Crystal & Symmetry & Case & Functional & Remark & Result & experiment \\
\hline
K3PdH3 & P42/mnm & - & hybrid DFT (HSE06) & - & computed Eg (direct) 2.49 eV; computed band gap with SOC 2.46 eV & - \\
triclinic InV2O6 & P-1, no. 2 & - & hybrid DFT (HSE06) & - & computed Eg (direct) 2.30 eV & - \\
tetragonal FrBr2 & I4/mmm, no. 139 & - & hybrid DFT (HSE06) & - & computed Eg (direct) 2.64 eV; computed band gap with SOC 2.55 eV; computed spin-orbit-corrected direct band-gap energy 2.55 eV & - \\
triclinic AgBi2SbO6 & P-1, no. 2 & - & r2SCAN+rVV10 & - & computed Eg (direct) 2.51 eV & - \\
triclinic AgBiP2S6 & P-1, no. 2 & on the r2SCAN+rVV10 structure & G₀W₀@r2SCAN & - & computed Eg (direct) 2.28 eV & band gap = 1.7 eV (powder, 295 K, diffuse reflectance) \\
Nd2MgPtO6 & P21/c & - & DFT (r2SCAN) & 4f levels left out & computed Eg (direct) 2.60 eV; computed band gap with SOC 2.50 eV; computed spin-orbit-corrected direct band-gap energy 2.50 eV & - \\
monoclinic MnScBr6 & C2/m, no. 12 & - & hybrid DFT (HSE06) & - & computed Eg (direct) 0.88 eV & - \\
hexagonal Ba3Ir2O9 & P63/mmc, no. 194 & - & hybrid DFT (HSE06) & - & computed Eg (direct) 2.17 eV & - \\
Lu2CrTh3O12 & Cmmm & - & hybrid DFT (HSE06) & - & computed Eg (direct) 3.54 eV & - \\
monoclinic LiCaBrCl2 & P21/m, no. 11 & - & hybrid DFT (HSE06) & - & computed Eg (direct) 6.53 eV; computed band gap with SOC 6.35 eV & - \\
C4H4N2 & P21/c & - & hybrid DFT (HSE06) & - & computed Eg (direct) 4.38 eV; computed band gap with SOC 4.01 eV & - \\
Li2Ni3GaO8 & C2/m & - & hybrid DFT (HSE06) & - & computed Eg (direct) 2.33 eV & - \\
Mg2MnF6 & P-31m & - & hybrid DFT (HSE06) & - & computed Eg (direct) 6.19 eV & - \\
rhombohedral Y3ScTe6 & R-3, no. 148 & - & hybrid DFT (HSE06) & - & computed Eg (direct) 2.11 eV; computed band gap with SOC 1.82 eV; computed spin-orbit-corrected direct band-gap energy 1.84 eV & - \\
hexagonal SrCo6O11 & P63/mmc, no. 194 & - & r2SCAN+U & - & computed Eg (direct) 0.90 eV & - \\
hexagonal YAl3C3 & P63/mmc, no. 194 & - & hybrid DFT (HSE06) & - & computed Eg (direct) 1.71 eV; computed band gap with SOC 0.60 eV & - \\
monoclinic Na3La2UTe6 & C2/m, no. 12 & - & hybrid DFT (HSE06) & - & computed Eg (direct) 1.38 eV & - \\
rhombohedral NaMnF3 & R3c, no. 161 & - & hybrid DFT (HSE06) & - & computed Eg (direct) 5.16 eV & - \\
tetragonal BeZnSn2As4 & I-4, no. 82 & - & hybrid DFT (HSE06) & - & computed Eg (direct) 1.15 eV; computed band gap with SOC 1.03 eV; computed spin-orbit-corrected direct band-gap energy 1.03 eV & - \\
orthorhombic K2ZrTeSe2 & Cmcm, no. 63 & - & r2SCAN+rVV10 & - & computed Eg (direct) 1.14 eV; computed band gap with SOC 1.09 eV & - \\
rock salt YbSe & Fm-3m, no. 225 & - & hybrid DFT (HSE06) & - & computed Eg (direct) 1.10 eV; computed band gap with SOC 0.31 eV; computed spin-orbit-corrected direct band-gap energy 0.51 eV & optical gap = 1.5 eV (optical absorption) \\
tetragonal Cs4AmO5 & I4, no. 79 & - & hybrid DFT (HSE06) & - & computed Eg (direct) 2.28 eV & - \\
cubic Cs8Ga5H15 & Fd-3, no. 203 & - & DFT (r2SCAN) & - & computed Eg (direct) 3.03 eV & - \\
monoclinic Pb2CuNpO6 & C2/m, no. 12 & - & hybrid DFT (HSE06) & - & computed Eg (direct) 3.01 eV & - \\